Crystal  Symmetry  System  experiment  Theory  Remark  Heat of formation [eV/atom]
Ag$_{2}$BeS$_{4}$Sn  I-42m, tetragonal  -  -  r2SCAN+rVV10  -  -0.51
Al$_{5}$Rh$_{4}$V  P4/mmm, tetragonal  -  -  r2SCAN  -  -0.97
Pd$_{4}$Si$_{2}$Sr$_{3}$  C2/m, monoclinic  -  -  r2SCAN  -  -0.72
Br$_{2}$F$_{4}$IrRb$_{2}$  I4/mmm, tetragonal  -  -  r2SCAN  -  -1.97
AgAuB2S4  I-4  -  -  HSE06  -  -0.22
MnPt$_{8}$  I4/mmm, tetragonal  -  -  LDA  doubtful: it includes the strain energy of another functional's geometry  -0.10
AlIn$_{2}$Ni$_{6}$Sn$_{3}$  Pmm2, orthorhombic  -  -  r2SCAN  -  -0.25
dolomite CaMg(CO3)2  R-3  -  formation enthalpy -2324.5 kJ/mol (dolomite, 298 K)  PBE0  -  -2.25
Co2NiAl4  R-3m  -  -  r2SCAN  -  -0.47
YRh2Sn  I4/mmm  -  -  HSE06  -  -1.02
Ni$_{4}$P$_{2}$Sr  Cmmm, orthorhombic  -  -  r2SCAN  -  -0.64
As$_{2}$K$_{2}$Rb$_{2}$Zn  R-3m, rhombohedral  -  -  r2SCAN+rVV10  -  -0.56
CrWCl5F  P1  -  -  HSE06  not the ground state; doubtful: it includes the strain energy of another functional's geometry  -1.20
B$_{2}$ClO$_{4}$Pr  P-1, triclinic  -  -  r2SCAN  -  -2.91
HfVAg  P4/nmm  -  -  HSE06  -  0.01
Ga$_{3}$Mg$_{3}$PtSi$_{2}$  P-62m, hexagonal  -  -  r2SCAN  -  -0.34
FMnNa$_{2}$O$_{4}$P  P2$_{1}$/c, monoclinic  -  -  r2SCAN+U  -  -2.60
Ca2CdSi  Fm-3m  -  -  r2SCAN+SOC  -  -0.40
triiron aluminide  Fm-3m, cubic  -  formation enthalpy -78 kJ/mol (assessed experimental data)  HSE06  -  -0.11
KHgI  P4/nmm  -  -  r2SCAN+rVV10  -  -1.03
Al$_{2}$Ga$_{2}$Hf$_{3}$  Immm, orthorhombic  -  -  r2SCAN  -  -0.47
tetragonal caesium superoxide  -  -  formation enthalpy -289.5 kJ/mol, or -1 eV/atom (single crystal, 298 K)  optB86b-vdW  -  -1.03
Bi$_{3}$Mg$_{4}$Rb  P4/mmm, tetragonal  -  -  PET-OMat-S (machine-learned potential)  -  -0.32
LiO$_{4}$Tl$_{3}$  I-42m, tetragonal  -  -  r2SCAN  -  -0.91
Cu$_{2}$P$_{2}$Zr  P-3m1, trigonal  -  -  PBEsol  -  -0.73
DyBi2O4I  P4/mmm  -  -  r2SCAN  -  -2.11
SrRh2O4  P21/m  -  -  r2SCAN  -  -1.60
cubic La2O3  Ia-3  -  La2O3 (P-3m1): formation enthalpy -1797 kJ/mol  PBE+D3  -  -3.47
TaNbWCu  P4mm  -  -  r2SCAN  -  0.05
(Sc$_{0.75}$In$_{0.25}$)$_{2}$Si$_{2}$O$_{7}$  C2/m, monoclinic  statistically disordered mixed crystal  -  r2SCAN  -  -3.21
Ge$_{2}$IrLa$_{3}$Sn$_{3}$  P-62m, hexagonal  -  -  r2SCAN  -  -0.77
Co$_{2}$Fe  P-3m1, trigonal  -  -  r2SCAN  -  -0.12